BeMnCrS$_4$ (Pnma); r2SCAN meta-GGA; E$_f$ -1.00 eV/atom
Hf2ZrMoC4 (C2/m); DFT (PBE); E$_f$ -0.72 eV/atom
Cs$_3$Cr$_3$Bi$_7$Sb$_2$ (P1); r2SCAN meta-GGA; E$_f$ -0.18 eV/atom
LiTiTe$_2$ (P$\bar{3}$m1); r2SCAN+rVV10; E$_f$ -0.98 eV/atom
1T-titanium disulphide; r2SCAN+D4; E$_f$ -1.52 eV/atom; vs experiment: formation enthalpy = -1.4064 eV/atom (A (low-temperature solid), 298 K)
LuInGa$_2$ (P4/mmm); r2SCAN meta-GGA; E$_f$ -0.45 eV/atom
GeAsSe (Pnna); PBEsol+D3(BJ) (remark: doubtful: it includes the strain energy of another functional's geometry); E$_f$ -0.10 eV/atom
ScVC$_2$ (R$\bar{3}$m); r2SCAN meta-GGA; E$_f$ -0.57 eV/atom
Ca$_3$Mg$_3$AlSi$_2$ (P$\bar{6}$2m); r2SCAN meta-GGA; E$_f$ -0.39 eV/atom
Li$_5$Sr$_8$In$_3$ (Pm$\bar{3}$m); r2SCAN meta-GGA; E$_f$ -0.24 eV/atom
chalcopyrite CuTlS2 (I-42d); r2SCAN meta-GGA; E$_f$ -0.33 eV/atom; vs experiment: formation enthalpy = -93.59 kJ/mol (298 K, EMF with Cu4RbCl3I2 solid electrolyte)
BaPdAu (P63/mmc); r2SCAN+rVV10; E$_f$ -0.65 eV/atom
LuYAg$_2$ (Fm$\bar{3}$m); r2SCAN meta-GGA; E$_f$ -0.31 eV/atom
NaMnF$_3$ (sodium trifluoromanganate) (R3); r2SCAN meta-GGA; E$_f$ -2.91 eV/atom
Rb$_2$KTiOF$_5$ (I4); r2SCAN meta-GGA; E$_f$ -3.29 eV/atom
AcRh$_3$B$_2$ (P6/mmm); r2SCAN meta-GGA; E$_f$ -0.63 eV/atom
Li$_3$Ga$_2$ (R$\bar{3}$m); RPBE (remark: doubtful: it includes the strain energy of another functional's geometry); E$_f$ -0.30 eV/atom
Sr$_2$Cu$_2$O$_5$ (Cmcm); r2SCAN meta-GGA; E$_f$ -1.74 eV/atom
Cd5Al3B4 (P-6m2); r2SCAN meta-GGA; E$_f$ 0.04 eV/atom
ScNiH4 (P4/mmm); r2SCAN meta-GGA; E$_f$ -0.23 eV/atom
MnFeCo4P2 (P4/nmm); r2SCAN meta-GGA; E$_f$ -0.27 eV/atom
TiPtSi$_2$ (Pmn2$_1$); optB88-vdW; E$_f$ -0.54 eV/atom
LaNi$_2$As$_2$ (I4/mmm); r2SCAN meta-GGA; E$_f$ -0.90 eV/atom
BaPt$_2$As$_2$ (P2$_1$/m), NSP calculation; r2SCAN meta-GGA; E$_f$ -0.86 eV/atom
Hg$_5$Ga$_2$Ge$_2$Se$_{11}$ (P1); r2SCAN meta-GGA; E$_f$ -0.36 eV/atom
Fe$_3$VO$_6$ (R3); r2SCAN+U; E$_f$ -1.90 eV/atom
Ca4Cu3In2P5 (P-6m2); HSE06 hybrid DFT; E$_f$ -0.87 eV/atom
TiReF8 (Cmmm); r2SCAN meta-GGA; E$_f$ -2.87 eV/atom
FeAg3 (Pm-3m); MACE-MPA-0 (machine-learned potential) (remark: not the ground state); E$_f$ 0.35 eV/atom
TaRuNiAl (P4mm); r2SCAN meta-GGA; E$_f$ -0.48 eV/atom
CsLuTe$_2$ (P6$_3$/mmc); r2SCAN meta-GGA; E$_f$ -1.55 eV/atom
monoclinic gallium sesquioxide; r2SCAN meta-GGA; E$_f$ -2.09 eV/atom; vs experiment: formation enthalpy = -259.9 kcal/mol (298 K)